Calculated properties

- stannite Cu2CdGeSe4 (I-42m): hybrid DFT (HSE06) calculated band gap 0.88 eV; vs experiment: band gap 1.2 eV (tetragonal stannite, single crystal, 300 K, optical absorption)
- LaSnPb2 (P4/mmm): DFT (PBE) energy of formation -0.49 eV/atom
- Li$_{2}$MgO$_{2}$ (P$\bar{3}$m1, No. 164): hybrid DFT (HSE06) calculated least direct gap 6.88 eV
- Li15Cu8Al6 (R-3m): DFT (r2SCAN) width of the clear window above the lowest plasmon 0.00 eV, width of the hyperbolic range of photon energy 0.00 eV, chroma C* 17, lightness L* 93, redness a* -4, yellowness b* 17